First-principles data

Calculations on ordered PbS₀.₂Te₀.₈ (R-3m) (+1.5% biaxial strain in the (11-20) plane) with DFT (r2SCAN) yield a calculated Eg^dir of 0.979 eV.
Calculations on Mg2SSe (P-4m2) (-2.4% uniaxial strain along [001]) with DFT (r2SCAN) yield a calculated Eg^dir of 3.518 eV.
Calculations on LiH₃N₃C₃S₃Cl (R3m) with hybrid DFT (HSE06) yield a calculated Eg^dir of 3.242 eV and a hole effective mass (harmonic mean over directions) of 1.096 m₀.
Calculations on rock-salt KBr (Fm-3m) (+3% uniaxial strain along [111], other dimensions held) with PBEsol+D3(BJ) yield a calculated Eg^dir of 4.232 eV. Measurements on unstrained KBr (Fm-3m) find a band gap of 7.4 eV.